We ran DFT-r2SCAN on YFe₄P₂ (P4₂/mnm) and found that its elongation of the Wulff polyhedron is 1, its flatness of the equilibrium crystal shape is 1.05, its average surface energy of the equilibrium crystal shape is 1.67 J/m², its E_form (5 nm NP) is -0.464 eV atom⁻¹ and its Wulff crystal sphericity is 0.95.
When TaNbPt₂Pd₈ (C2/m) is calculated with PET-OMat-S (machine-learned potential), the lowest ω_opt(Γ) (< 0 if imaginary) is 68.29 cm^-1.
When K(HF)(H2PO4) (P21/c) is calculated with DFT-r2SCAN, the K RMS displacement per axis at 0 K is 0.067 Å, the H RMS displacement per axis at 0 K is 0.128 Å, the P RMS displacement per axis at 0 K is 0.051 Å, the O RMS displacement per axis at 0 K is 0.070 Å and the F RMS displacement per axis at 0 K is 0.089 Å.
We ran DFT-r2SCAN on LaMgCu₂ (P6₃/mmc) and found that its mean atomic volume is 20.9 Å3/atom.
We ran DFT-r2SCAN on Cs2RbTa3O6(BO3)2 (Amm2) and found that its ΔHf is -2.81 eV atom⁻¹.
When delta-AuSn (ε_[0001] = -1.5%, uniaxial) is calculated with DFT-HSE06, the calculated energy band gap is 0.00 eV. In experiments on unstrained AuSn (B8_1, P63/mmc), the band gap is 0 eV (a metal, no gap).
We ran DFT-r2SCAN on RhPt₃Al (Cmcm) and found that its Rh 4d PDOS at EF (states/eV/Rh atom) is 1.40, its Pt 5d PDOS at EF (states/eV/Pt atom) is 0.74 and its Al 3p PDOS at EF (states/eV/Al atom) is 0.098.
When the cubic TaN(100)/tetragonal Cu₂CdGeTe₄(001) interface is calculated with r2SCAN+rVV10 (remark: this method failed a lab check: work of separation), the W_sep is 1.05 J/m².
We ran r2SCAN+SOC on VRh₈ (I4/mmm) and found that its mean atomic volume is 13.6 Å3/atom.
We ran r2SCAN+rVV10 on KTiO(NO₃)₃ (P2₁) and found that its ρ is 2.43 g cm⁻³, its signed distance to the hull of all other phases (positive above) is 15 meV/atom and its atomization energy per atom is 4.40 eV atom⁻¹.
We ran DFT-r2SCAN on In₅Ga₂Sn₄ (C2/m) and found that its average Bader volume of In is 26.4 Å^3, its average Bader volume of Ga is 20.5 Å^3 and its average Bader volume of Sn is 27.5 Å^3.
When InSiS₃ (C2/m) is calculated with r2SCAN+rVV10 shifted to the HSE06 gap, the calculated blueshift of the absorption onset from the bandgap is 0.43 eV, the photon energy at which the direct absorption coefficient reaches 10 μm⁻¹ is 2.82 eV, the α_dir(589 nm) is 0.00 per μm and the ideal solar cell efficiency for a 0.5 μm thick absorber with direct absorption only is 7.8 %.
We ran r2SCAN with spin–orbit coupling on hole carriers in Hf₂N₂Se (P6₃/mmc) (remark: The undoped crystal's own electrons and holes change the coefficient by 10 μV/K or more up to 10¹⁸ per cm³ at 900 K, and the second set's often at heavier doping and lower temperature too. Those values hang on the gap, and on giving electrons and holes the same relaxation time. r2SCAN usually makes a gap too narrow) and found that its peak relaxation-time-normalized power factor at 300 K is 4.7 ×10¹⁰ W/(m K² s), its peak relaxation-time-normalized power factor at 600 K is 14 ×10¹⁰ W/(m K² s) and its peak relaxation-time-normalized power factor at 900 K is 26 ×10¹⁰ W/(m K² s).
When URh₂Si₂ (I4/mmm) is calculated with DFT-r2SCAN, the average Bader volume of U is 19.9 Å^3, the average Bader volume of Rh is 17.8 Å^3 and the average Bader volume of Si is 13.4 Å^3.
When the ZnCdSe (68.75% Zn)–Zn₀.₈₇₅Cd₀.₁₂₅S₀.₇₅Te₀.₂₅ heterointerface, strained to GaAs (001) is calculated with HSE06 with spin–orbit coupling, the conduction band offset ΔEc (positive if lower in the first layer) is 0.311 eV, the valence band offset ΔEv (positive if lower in the second layer) is -0.098 eV, the calculated energy gap of the first layer is 1.890 eV and the calculated energy gap of the second layer is 2.103 eV.
We ran AFQMC on the volume (with the RPA's size correction) on antiperovskite Sr3SbN (Pm-3m) and found that its bulk modulus from auxiliary-field quantum Monte Carlo is 51.6 GPa, its V_AFQMC is 27.63 Å3/atom and its volume correction ΔV/V from AFQMC is -0.9 %.
When Cd₂Ge₂As₃P (C2) is calculated with r2SCAN with spin–orbit coupling (remark: The undoped crystal's own electrons and holes change the coefficient by 10 μV/K or more up to 10¹⁸ per cm³ at 600 K and up to 10¹⁹ at 900 K, and the second set's often at heavier doping and lower temperature too. Those values hang on the gap, and on giving electrons and holes the same relaxation time. r2SCAN usually makes a gap too narrow. HSE06 gives these bands a gap of 0.83 eV), the intrinsic conductivity normalised by the relaxation time τ at 300 K is 0.00019 ×10¹⁸ per Ω m s, the intrinsic conductivity normalised by the relaxation time τ at 600 K is 0.035 ×10¹⁸ per Ω m s and the intrinsic conductivity normalised by the relaxation time τ at 900 K is 0.27 ×10¹⁸ per Ω m s.
When Ta₂Ni₃Zn (P6₃/mmc) is calculated with DFT-r2SCAN, the ε′(633 nm) is -2.8 and the imaginary part of the dielectric function at 633 nm is 27.
When Nb₂Mo₃ (R-3m) (pressure: 6 GPa) is calculated with PET-OMAD-S (machine-learned potential), the lowest ω_opt(Γ) (< 0 if imaginary) is 196.3 cm^-1.
We ran DFT-r2SCAN on dicalcium silicide (Fm-3m) and found that its ρ is 1.96 g cm⁻³, its signed distance to the hull of all other phases (positive above) is -43 meV/atom and its atomization energy per atom is 3.49 eV atom⁻¹. In the lab, Ca2Si (PbCl2 type, Pnma) shows a density of 2.17 g/cm³.
We ran DFT-r2SCAN on TiPtSi₂ (Pmn2₁) and found that its mean atomic volume is 14.4 Å3/atom.
When CaNi₄As₂ (P4₂/mnm) is calculated with DFT-r2SCAN, the Ni 3d orbital occupancy per atom is 8.9, the centroid of the occupied Ni 3d PDOS (EF = 0) is -1.94 eV, the As 4s orbital occupancy per atom is 1.7, the centroid of the occupied As 4s PDOS (EF = 0) is -12.24 eV, the As 4p orbital occupancy per atom is 4.1 and the centroid of the occupied As 4p PDOS (EF = 0) is -4.51 eV.
When tetragonal SZO is calculated with rigid-ion Morse (force field), the mean atomic volume is 14.1 Å3/atom. In experiments on SrZrO3 (Pnma), the volume is 13.79 Å³/atom (diffraction).
When Ca₂Al₃Sn (R-3m) is calculated with DFT-r2SCAN, the calculated E_gap with SO coupling is 0.00 eV.